Formula & Space group & Case & lab value & Functional & Result \\
\hline
BaPt4Mg & F-43m & - & - & DFT (r2SCAN) & volume per atom 19.4 Å³ per atom \\
L10 NiFe & P4/mmm & -3% uniaxial strain along [100] & unstrained NiFe (alloy, Fm-3m): saturation moment per atom 1.64 μB (magnetic induction) & optPBE-vdW & net magnetization 1.59 Bohr magnetons per atom \\